According to HSE06, Bi6AtO12 (space group R-3, no. 148) has a theoretical Eg of 0.90 eV.
At the SCAN+rVV10 level, CdMg2ZnS4 (space group P3m1) (P3m1 order with 10% unlike pairs) (remark: doubtful: it includes the strain energy of another functional's geometry) shows a heat of formation of -1.27 eV/atom.
According to r2SCAN with HSE06 band edges, a vacant Li site (VLi) in PbLi8O6 (space group R-3, no. 148) (crystallographic site 18f, atomic coordinates (0.02, 0.37, 0.88)) (remark: further charges may be stable) has an E(0/−) - E_VBM of 1.15 eV and an E_CBM - E(0/−) of 2.94 eV.
At the PBEsol level, Sn2HfSc3C2 (space group P3m1, no. 156) (remark: without LO-TO splitting) shows a top zone-centre optical mode of 547 cm^-1.
According to r²SCAN, ScHf2NbN4 (space group P2/m) has an avg. Bader vol. (Sc) of 8.7 Å³, an avg. Bader vol. (Hf) of 10.6 Å³, an avg. Bader vol. (Nb) of 12.3 Å³ and an avg. Bader vol. (N) of 12.1 Å³.
At the PBEsol level, wurtzite CdSe (space group P63mc) (+2% biaxial strain in the (10-10) plane) shows an E_strain of 4.863 meV/atom and a mean in-plane stress (negative in compression) of 1.388 GPa.
At the r2SCAN+rVV10 level, In2ReH5 (space group I4mm, no. 107) shows a distance to the convex hull of 45 meV/atom, an atomisation energy per atom of 3.08 eV/atom, a density of 6.53 g/cm³ and a formation energy with SOC of 0.052 eV/atom.
At the r²SCAN level, Rh5VMg4 (space group P4/mmm, no. 123) shows a V–Rh nearest-neighbor distance of 2.58 Å and a Mg–Rh nearest-neighbor distance of 2.63 Å.
In the lab, FeCo2Si (Fm-3m) shows an ordered moment of 2.6 μB (L2_1 full Heusler, for Fe, 300 K, XMCD at L2). According to r2SCAN+rVV10, FeCo2Si (space group Fm-3m, no. 225) has an average DOS within approximately ±0.4 eV of the Fermi level of 0.319 states/eV per atom, a spin polarisation of the electronic states near the Fermi level of -13.68 % and a largest single-site spin moment (m_max) of 3.115 Bohr magnetons.
According to r2SCAN + SOC, holes in Lu3TaO7 (space group P-1) has a Seebeck coefficient S at room temperature and doping concentration 1e+18 cm⁻³ of 653 uV/K, a Seebeck coefficient S at room temperature and doping concentration 1e+19 cm⁻³ of 455 uV/K, a Seebeck coefficient S at room temperature and doping concentration 1e+20 cm⁻³ of 265 uV/K and a Seebeck coefficient S at room temperature and doping concentration 1e+21 cm⁻³ of 110 uV/K.
At the r²SCAN level, Zr2Ru3Sb2 (space group R3m) shows an energy separation ΔE to the next valence band of 0.00 eV.
At the r²SCAN level, AuScSi (space group Pnma, no. 62) shows an interband part of Im ε(ω) at a photon energy of 0.5 eV of 23, an interband part of Im ε(ω) at a photon energy of 0.75 eV of 23, an interband part of Im ε(ω) at a photon energy of 1 eV of 28, an interband part of Im ε(ω) at a photon energy of 1.25 eV of 24, an interband part of Im ε(ω) at a photon energy of 1.5 eV of 25 and an interband part of Im ε(ω) at a photon energy of 2 eV of 26.
In the lab, WB (β, orthorhombic Bf CrB-type, Cmcm) shows a Young's modulus of 608 GPa. According to r2SCAN+D3, alpha-WB (space group I4_1/amd, no. 141) has an isotropic modulus of rigidity of 229 GPa, an orientation-averaged Young's modulus of 569 GPa, an aggregate Poisson's ratio of 0.244, an elastic stiffness coefficient c11 of 614 GPa, an elastic stiffness coefficient c12 of 247 GPa and an elastic stiffness coefficient c13 of 244 GPa.
In the lab, HfGe (Pnma) shows a band gap of 0 eV (metallic, no gap). According to r2SCAN+SOC, HfGe (space group Cmcm, no. 63) has a theoretical Eg of 0.00 eV.
At the r2SCAN+rVV10 level, Sr(10-11)/MgTe(10-10) shows a shortest film–substrate distance of 3.32 Å and a potential step due to the interface dipole of -1.37 eV.
At the r²SCAN level, SnIn2Ba8 (space group C2/m, no. 12) shows a G of 9.0 GPa, a modulus of elasticity in tension of 22.5 GPa, a Poisson's ratio ν of 0.25, a density of 4.65 g/cm³, a bulk modulus of 14.1 GPa and an elastic anisotropy index Aᵁ of 0.80.
According to r²SCAN, MnAgTlBr5 (space group C2/c, no. 15) has a Curie temperature of 203 K, a molecular-field ordering temperature of 289 K, a Curie-Weiss temperature θCW of 289 K and a width of the magnon spectrum of 66 meV.
According to N12, NiCo (space group R-3m, no. 166) (remark: doubtful: it includes the strain energy of another functional's geometry) has a heat of formation of 0.00 eV/atom.
According to r²SCAN, AuK4O4 (space group I4/m, no. 87) has an electron effective mass of 18.00 m0.
According to r²SCAN, Sn3Ir4NiLa2 (space group P-4m2, no. 115) has a magnitude of the Ni quadrupole coupling constant of 1.42 MHz and a highest ν_NQR(Ni) of 0.710 MHz.
When AgF (Fm-3m) is measured, the volume is 14.89 Å³/atom (diffraction). At the r²SCAN level, AgF (space group Pmmn, no. 59) shows a volume per atom of 14.3 A^3/atom.
According to r2SCAN+U, CsMoO8P2 (space group P2_1/c, no. 14) has a distance to the convex hull of 0.0 meV/atom and a density of 3.76 g/cm³.
At the PBEsol level, CuLaSe2 (space group R-3m, no. 166) shows a lowest Γ-point phonon frequency excluding acoustic modes (imaginary reported as negative) of 50.28 cm^-1.
At the r2SCAN+rVV10 level, Ba2YInSe5 (space group Cmc21) shows a √⟨u²⟩ per Cartesian component for Ba at 0 K of 0.041 Å, a √⟨u²⟩ per Cartesian component for Y at 0 K of 0.041 Å, a √⟨u²⟩ per Cartesian component for In at 0 K of 0.042 Å and a √⟨u²⟩ per Cartesian component for Se at 0 K of 0.045 Å.
At the r2SCAN + SOC level, C9H15F3O3 (space group P6_3, no. 173) shows a valence-band spin-splitting energy of 1 meV and a conduction band spin-splitting energy of 0.00 meV.
According to r²SCAN, Ca2BiF (space group P4/nmm) has an energy separation ΔE to the next valence band of 0.00 eV.
At the r2SCAN+rVV10 level, ZnBa2Sb (space group Amm2, no. 38) shows a theoretical Eg of 0.00 eV.
At the PBEsol level, RuNiSrSiGe (space group Imm2, no. 44) (superlattice with a 1 + 1 repeat) shows a volume per atom of 17.4 A^3/atom.
According to r2SCAN + SOC, negative charge carriers (e⁻) in TiO5S (space group Pnma, no. 62) has a maximum power factor divided by relaxation time at room temperature of 27 ×10¹⁰ W/(m K² s), a maximum power factor divided by relaxation time at 600 K of 36 ×10¹⁰ W/(m K² s) and a maximum power factor divided by relaxation time at 900 K of 41 ×10¹⁰ W/(m K² s).
According to r²SCAN, Y4PtAg3 (space group Pmm2) has an elastic stiffness C44 of 26.2 GPa, an elastic stiffness C55 of 1.6 GPa and an elastic stiffness C66 of 37.0 GPa.
According to r2SCAN+U, hexagonal perovskite WCr2Ba3O9 (at 300 kelvin) has a percentage ratio of third-order to harmonic forces under classical thermal sampling of 16, a percent 4-phonon contribution to τ⁻¹ of heat-carrying phonons of 5 and a coherences' conductivity κC as a percentage of total lattice thermal conductivity of 5.
At the PBEsol level, NiP (space group Pbca, no. 61) (compare: mixture) shows a PBEsol band gap of 0.00 eV.